HSE06 gives Na3NiO3 (P-1, triclinic) a computed minimum direct band gap of 3.20 eV.

HSE06 + spin-orbit coupling predicts that conduction electrons in Cu2HfTe3 (C2/m, monoclinic) has a maximum PF/τ at 300 K of 7.6 ×10¹⁰ W/(m K² s), a maximum PF/τ at 600 K of 19 ×10¹⁰ W/(m K² s) and a maximum PF/τ at 900 K of 28 ×10¹⁰ W/(m K² s).

r2SCAN predicts that Hf2InC MAX phase (P63/mmc, hexagonal) (-2% uniaxial strain along [1-100]) has a mean lateral strain ε_lat of 0.410 %.

r2SCAN predicts that BeAu on AlN(0001) has an interfacial energy σ of 0.86 J m⁻².

PBEsol gives Mg2Zn5Se7 (R3m, rhombohedral) a lowest zone-centre optic mode frequency (negative when imaginary) of 24.53 1/cm, a mean electronic dielectric constant ε∞ of 6.507, an isotropic average of the lattice thermal conductivity tensor at 300 K of 9.622 W/mK, a 300 K lattice thermal conductivity (LTC) transverse to the c axis of 10.80 W/mK, a lattice thermal conductivity κL along c at 300 K of 7.269 W/mK and a lattice thermal conductivity (κxx + κyy + κzz)/3 at 300 K with one isotope per element of 10.04 W/mK.

r²SCAN + spin-orbit coupling gives hole carriers in NH4VO2(SO4)·3H2O (P21, monoclinic) (remark: The holes are so heavy that they may hop rather than move in bands, which the calculation assumes) a Seebeck coefficient at 900 K and a carrier concentration of 1e+18 cm⁻³ of 873 μV/K, a Seebeck coefficient at 900 K and a carrier concentration of 1e+19 cm⁻³ of 675 μV/K, a Seebeck coefficient at 900 K and a carrier concentration of 1e+20 cm⁻³ of 476 μV/K and a Seebeck coefficient at 900 K and a carrier concentration of 1e+21 cm⁻³ of 278 μV/K.

r2SCAN gives TiV4Fe (C2/m, monoclinic) a density of electronic states at εF of 0.76 per eV per atom.

r2SCAN gives LaMg2Pt2 (I4/mmm, tetragonal) a mean atomic volume of 21.1 Å³/atom.

RPBE predicts that hexagonal MgB2 has a bulk modulus K of 142 GPa. When it is measured, the bulk modulus is 151 GPa (X-ray powder diffraction in diamond anvil cell).

r²SCAN+rVV10 predicts that Cu(001) on CaF2(111) (fluorite structure) (remark: this method failed a lab check: a work of adhesion's change between two substrates) has a work of separation (WoS) of 0.46 J m⁻², a min(W_sep, 2γ_metal) of 0.46 J m⁻² and a wetting angle of 141 °. Measurements on Cu on CaF2 find a work of adhesion of 0.3 J/m² (1593 K, liquid metal, in helium, contact angle).

r²SCAN + spin-orbit coupling gives K2Mo4O13 (P-1) a spin splitting of the valence band of 0.00 meV, an α (VB spin splitting) of 0.00 eV Å, a conduction band spin-splitting energy of 0.00 meV and a conduction band spin splitting parameter αc of 0.00 eV Å.

r2SCAN gives the (10-10) surface of Ca2Zn6Ga (P-3m1) (ending in Zn over Ca) a vertical relaxation of surface zinc (negative towards the centre of the slab) of -0.69 angstrom.